Computed values

Task: estimate the PBE result for Bi2NiMnO6 (I4/m).
Answer: mass density 8.98 g cm⁻³, signed distance to the hull of all other phases (positive above) 94 meV per atom and cohesive energy per atom 4.42 eV per atom

Q: What does r2SCAN give for CeNi3Cu2 intermetallic (P6/mmm)?
A: The mass density is 8.73 g cm⁻³, the cohesive energy per atom is 4.50 eV per atom and the DOS(EF) is 1.09 per eV per atom.

Q: What does r²SCAN+rVV10 give for RbTl2BSe3 (P213)?
A: The net magnetic moment μ is 0.00 μB per atom.

Q: What does r²SCAN+rVV10 give for AgReO4 (silver rhenium oxide) (I41/a)?
A: The volume per atom is 13.5 Å³ per atom.
As measured, it has a volume of 14.18 Å³/atom (297 K, diffraction).

Task: estimate the DD-RSH-CAM with spin-orbit coupling result for LuAl(BO3)2 (R-3).
Answer: calculated band gap 9.84 eV

Q: What does PBE give for Ca2CO2F4 (Cmc21)?
A: The mass density is 2.31 g cm⁻³, the signed distance to the hull of all other phases (positive above) is 57 meV per atom and the cohesive energy per atom is 5.51 eV per atom.

Q: What does r²SCAN+D4 give for Si5Te8I2Br2 (P1)?
A: The mass density is 4.17 g cm⁻³.

Task: estimate the r2SCAN result for Na4Mg4Bi3Sb (Pmc21).
Answer: net magnetic moment μ 0.00 μB per atom